Computed values

With r²SCAN, we obtain for orthorhombic Rh5Ti [Cmmm] a K_0 of 259 GPa.
With r2SCAN+rVV10, we obtain for cubic In4As3P [P-43m] a K_0 of 63 GPa.
Measurements on In5RhCe (P4/mmm) find a bulk modulus of 82.5 GPa (tetragonal HoCoGa5 type, single crystal, 300 K, resonant ultrasound spectroscopy). With AM05, we obtain for tetragonal In5RhCe [P4/mmm] a K_0 of 80 GPa.
Calculations on tetragonal Bi2La2Ca [P4/mbm] with r²SCAN yield a K_0 of 48 GPa.